* RbMoO3(IO3) (Pna21), interstitial O: hybrid DFT (HSE06) transition level above valence band (+2/+1) 1.59 eV, transition level below conduction band (+2/+1) 2.17 eV, transition level above valence band (+1/0) 1.79 eV, transition level below conduction band (+1/0) 1.96 eV, transition level above valence band (0/-2) 2.39 eV, transition level below conduction band (0/-2) 1.37 eV
* ordered LiMg0.5Hg0.375Zn0.125P (Pm, #6): DFT (r2SCAN) shear modulus 23 GPa, Young's modulus 60 GPa
* MgZn2(AsO4)2 (P21/c), Al on Zn's site, in the growth that favours it most: r2SCAN with HSE06 band edges formation energy with Fermi level in mid gap 0.00 eV
* melt-quenched amorphous Ti-Nb-O (cation ratio Ti:Nb = 70:30): r2SCAN+rVV10 (remark: a learned potential made the glass) Cahill-Pohl minimum thermal conductivity at 300 K 1.1 W/(m K), Cahill-Pohl minimum thermal conductivity at high temperature 1.2 W/(m K), longitudinal speed of sound 5.76 km/s, transverse speed of sound 3.08 km/s
* ordered ZnSiP1.5Sb0.5 (C2, #5), lattice parameters set to Zn2Si2P3As values: DFT (PBEsol) hole mass (harmonic mean over directions) 0.222 m_e
* ZnSiAsP (Cc, #9): DFT (r2SCAN) mean electron effective mass 0.37 m_e
* Zn5Fe2O8 (R3m, #160): r2SCAN+U largest atomic moment 4.06 μB, magnetisation 0.00 T, lead of parallel spins over the best other order -135 meV per magnetic atom
* Rb3InH6 (Cmc21): r2SCAN shifted to the HSE06 gap refractive index at 589 nm (along a) 1.67, refractive index at 589 nm (along b) 1.67, refractive index at 589 nm (along c) 1.66
* Na3NiPd2O6 (C2/m, #12): r2SCAN+U energy above hull 37 meV/atom, density 5.56 g/cm³
* MnInO(AsO4) (C2/c, #15): r2SCAN+U+rVV10 largest atomic moment 4.18 μB
* K3Na3VI8 (R-3m, #166): r2SCAN+U+rVV10 magnetisation 0.060 T
* NbGe2 (niobium digermanide) (Pnma, #62): MACE-MPA-0 (machine-learned potential) bulk modulus 163 GPa
* Tl3TaTe4 (I-43m): DFT (r2SCAN) density 7.29 g/cm³, energy above competing phases -25 meV/atom, cohesive energy 3.31 eV/atom
* CaMg5Bi4 (P-3m1): HSE06+SOC undoped conductivity over relaxation time (a, 300 K) 2.2 ×10¹⁸ per Ω m s, undoped conductivity over relaxation time (a, 600 K) 5.7 ×10¹⁸ per Ω m s, undoped conductivity over relaxation time (a, 900 K) 10 ×10¹⁸ per Ω m s, undoped conductivity over relaxation time (c, 300 K) 4.1 ×10¹⁸ per Ω m s, undoped conductivity over relaxation time (c, 600 K) 6.4 ×10¹⁸ per Ω m s, undoped conductivity over relaxation time (c, 900 K) 8.4 ×10¹⁸ per Ω m s
* C16H16N4O6S2 (P-1): r2SCAN+rVV10 volume 9.6 Å³/atom; vs measured: volume 10.17 Å³/atom (293 K, diffraction)
* CaF2 (calcium fluoride) (Fm-3m, #225), Ca vacancy (V_Ca), in the growth environment that most promotes this defect: r2SCAN with HSE06 band edges formation energy with Fermi level at valence band top (charge +1) 3.56 eV, formation energy with Fermi level at valence band top (charge 0) 4.74 eV, formation energy with Fermi level at valence band top (charge -1) 6.28 eV, formation energy with Fermi level at valence band top (charge -2) 8.21 eV